DFT results

* alpha-Bi2O3 [P21/c], (010) surface, ending in O over Bi, from the bulk band edges: r²SCAN surface electron affinity 2.5 eV
* Ba2CaCuCr2F14 [C2/c]: HSE06 calculated least direct gap 4.49 eV
* CuCd2V2O8 [P-1]: HSE06 sizes of the largest moments within atomic spheres (Cu) 0.73 μB
* Cs3GeF7 [P4/mbm]: HSE06 calculated least direct gap 6.92 eV, calculated band gap with spin-orbit coupling 6.92 eV
* triclinic CaGe2O5, chlorine substituting for oxygen, Wyckoff site 2i, x = 0.38, y = 0.23, z = 0.07: r2SCAN with HSE06 band edges unpaired electrons (charge +1) 0.00, unpaired electrons (charge 0) 1, unpaired electrons (charge -1) 0.00
* Ba2Sn(OH)8 [P21/c]: r²SCAN calculated least direct gap 4.51 eV, calculated band gap with spin-orbit coupling 4.50 eV
* InCr6Si [Pm-3]: PBEsol bulk modulus 214 GPa
* Ag2Y [I4/mmm]: r²SCAN volume 21 Å³ per atom
* LaSnF7 [P21]: r²SCAN (remark: signs depend on the cell's orientation) electrons' part of the Pockels coefficient (r32) -0.07 pm/V, electrons' part of the Pockels coefficient (r12) -0.07 pm/V, electrons' part of the Pockels coefficient (r43) -0.07 pm/V, electrons' part of the Pockels coefficient (r52) -0.07 pm/V, electrons' part of the Pockels coefficient (r61) -0.07 pm/V, electrons' part of the Pockels coefficient (r22) 0.29 pm/V
* InLaN [P4/nmm]: PBEsol Drude plasma energy (in the basal plane) 4.908 eV, Drude plasma energy (along c) 1.256 eV, resistivity times mean free path, ρλ (mean over directions) 15.50 10⁻¹⁶ Ω m², resistivity times mean free path, ρλ (in the basal plane) 11.11 10⁻¹⁶ Ω m², resistivity times mean free path, ρλ (along c) 74.16 10⁻¹⁶ Ω m²
* NaKHgTe [F-43m]: DSH calculated smallest direct gap 1.993 eV
* Ta4Ti4SiGe3 [Amm2], biaxially strained by -2.4% in the (100) plane: r²SCAN density of states within about 0.4 eV of the Fermi level 0.541 states/eV per atom, energy relative to the unstrained cell 24.75 meV/atom, mean in-plane stress, positive in tension -10.18 GPa
* Ni6CoFe5 [Immm]: PET-OMat-S (machine-learned potential) volume 11 Å³ per atom
* 4H-SiC, sulfur-carbon pair (S_C–C_i): HSE06 (remark: S_C–C_i(+3) is lower with its parts further apart; the host may rearrange around S_C–C_i(+3)) binding energy (positive if they attract) (S_C(+2) + C_i(+1) → S_C–C_i(+3)) -1.70 eV
* Ir4Ba3Ge4 [I-43m]: r²SCAN wavelength (dip in reflectance) 500 nm, reflectance (dip in reflectance) 37 %
* Na2WO4 [Fd-3m]: rev-vdW-DF2 volume 14 Å³ per atom [lab value: volume = 13.59 Å³/atom (298 K, diffraction)]
* Ga3Ni12Hf [P4/mmm]: r²SCAN mean Bader charge (Hf) 1.59 e, mean Bader charge (Ni) -0.24 e, mean Bader charge (Ga) 0.45 e
* KSb [P21/c], C on Sb's site, site 4e at 0.32 0.6 0.29, in the growth that favours it most: r2SCAN+rVV10 with HSE06 band edges formation energy with Fermi level at valence band top (charge +1) 3.43 eV, formation energy with Fermi level at valence band top (charge 0) 3.70 eV, formation energy with Fermi level at valence band top (charge -1) 4.68 eV
* MgNa2TeS4 [Imma]: r2SCAN+SOC valence spin splitting 0.00 meV, valence spin splitting coefficient α 0.00 eV Å, conduction spin splitting 0.00 meV, conduction spin splitting coefficient α 0.00 eV Å
* Ga4CdAs4S [R3m], cerium substituting for cadmium: r2SCAN with HSE06 band edges (remark: further charges may be stable) unpaired electrons (charge +1) 1
* ScTaO4(11-1)/BiPO4(10-10) interface: r2SCAN+rVV10 shortest distance across 2.04 Å
* RhMnCaP2 [I-4m2], uniaxially strained by -0.5% along [100]: PBEsol density of states within about 0.2 eV of the Fermi level 0.433 states/eV per atom, energy relative to the unstrained cell 0.281 meV/atom, uniaxial stress, positive in tension -1.202 GPa
* RuHfSc [Amm2]: r²SCAN states at Fermi level with spin-orbit coupling 0.62 per eV per atom, cohesive energy with spin-orbit coupling 5.87 eV/atom
* AlCuTe2 [I-42d], nitrogen substituting for tellurium: r2SCAN+rVV10 with HSE06 band edges transition level above valence band (0/-1) 0.06 eV, transition level below conduction band (0/-1) 2.21 eV
* Fm-3m Al(100) on I4/mcm TlInTe2(211), fit 4: r2SCAN+rVV10 with HSE06 band edges (remark: this method failed a lab check: a barrier's change between two metals on one substrate) electron barrier 0.309 eV, hole barrier 0.603 eV
* PtNi6Ge [P-6m2], spins alternating (0001) planes: rMS-RPBEl (remark: doubtful: it includes the strain energy of another functional's geometry) energy relative to the ferromagnetic start 0.01 meV per Ni atom
* Ba2Pd3GaSn4 [P-4m2]: r²SCAN formation energy -0.7 eV per atom
* GaSrGe [P6_3/mmc], neutral vacancy on the strontium sublattice, Sr-rich growth, Wyckoff site 2b at x = 0, y = 0, z = 0.25: r²SCAN unrelaxed formation energy 2.81 eV
* Rh2CoTe6 [C2/m]: r2SCAN+rVV10 resistivity times mean free path along worst axis 24.5 ×10⁻¹⁶ Ω m²
* PdNiFe2 [P4/mmm]: r²SCAN nearest neighbours (Fe–Ni) 2.51 Å, nearest neighbours (Pd–Pd) 2.62 Å
* GaCo4La4 [C2/m]: r²SCAN states at the Fermi level 0.72 per eV per atom
* Nb2MnBa3O9 [P-3m1]: r2SCAN+U elastic constant (C11) 253 GPa, elastic constant (C12) 90.3 GPa, elastic constant (C13) 84.2 GPa, elastic constant (C33) 260 GPa, elastic constant (C44) 70.3 GPa, elastic constant (C14) 8.5 GPa